DFT results

Zr$_{2}$S (space group P$\bar{3}$m1) by HSE12s -> theoretical VBM–CBM gap 0.0 eV
C$_{16}$H$_{22}$Cl$_{2}$N$_{2}$O$_{6}$PdS$_{2}$ (space group P$\bar{1}$) by DFT-HSE06 -> theoretical VBM–CBM gap 3.7 eV
Cd11Ge2Te11 (space group Pmm2) by DFT-HSE06 -> theoretical VBM–CBM gap 0.9 eV
Zr5S4 (space group I4/m), +1.5% biaxial strain in the (001) plane by DFT-HSE06 -> theoretical VBM–CBM gap 0.0 eV
CeAsOSe$_{2}$ (space group P2$_{1}$/m) by DFT-r2SCAN -> theoretical VBM–CBM gap 0.0 eV
Sr2La2MgRu3O12 (space group P1) by DFT-r2SCAN -> theoretical VBM–CBM gap 0.0 eV
Rb$_{4}$HCl$_{3}$ (space group Cmmm) by RS-DDH -> theoretical VBM–CBM gap 6.6 eV
NbAu$_{2}$ (space group P6/mmm), at 4 GPa by DFT-r2SCAN -> theoretical VBM–CBM gap 0.0 eV
GaAlB2N4 (space group R3m), +0.5% biaxial strain in the (0001) plane by DFT-r2SCAN -> theoretical VBM–CBM gap 3.3 eV
PbSn$_{4}$S$_{5}$ (space group R$\bar{3}$m), +2.4% uniaxial strain along [0001], other dimensions held by DFT-HSE06 -> theoretical VBM–CBM gap 0.0 eV
AlBP2 (space group P-4m2), +1% biaxial strain in the (001) plane by DFT (LDA) -> theoretical VBM–CBM gap 0.7 eV
SrCuSF (space group P4/nmm) by GW (G₀W₀@r2SCAN) -> theoretical VBM–CBM gap 2.8 eV [observed: band gap 3.1 eV]
Mg5PaN5 (space group C2/m) by DFT-HSE06 -> theoretical VBM–CBM gap 0.7 eV
HfTi$_{2}$SiO$_{8}$ (space group Immm) by DFT (LDA) -> theoretical VBM–CBM gap 1.8 eV
Li$_{3}$NbS$_{3}$Te (space group R3m), -1% biaxial strain in the (0001) plane by DSH -> theoretical VBM–CBM gap 4.3 eV
CsAuI$_{2}$ (space group C2/m) by r2SCAN+rVV10 -> theoretical VBM–CBM gap 3.1 eV
VFeSb (space group P63/mmc) by DFT-HSE06 -> theoretical VBM–CBM gap 0.0 eV
La2YBiO4Te2 (space group Amm2), -3% uniaxial strain along [010], other dimensions held by rSCAN -> theoretical VBM–CBM gap 1.5 eV
LaNiZnN (space group P4/nmm) by DFT-r2SCAN -> theoretical VBM–CBM gap 0.0 eV
RuFeO$_{3}$ (space group Amm2) by DFT-PBEsol (remark: not the ground state) -> theoretical VBM–CBM gap 0.0 eV
ZrSiPo (space group P4/nmm) by DFT-HSE06 -> theoretical VBM–CBM gap 0.0 eV
Ti$_{3}$MoC$_{3}$N (space group R3m), -1.5% biaxial strain in the (10-10) plane by DFT-HSE06 -> theoretical VBM–CBM gap 0.0 eV
MgPb$_{2}$Sn$_{2}$Se$_{5}$ (space group R3m) by DFT-PBEsol -> theoretical VBM–CBM gap 0.0 eV
Nb$_{3}$MoTe$_{2}$ (space group P4mm) by rev-vdW-DF2 -> theoretical VBM–CBM gap 0.0 eV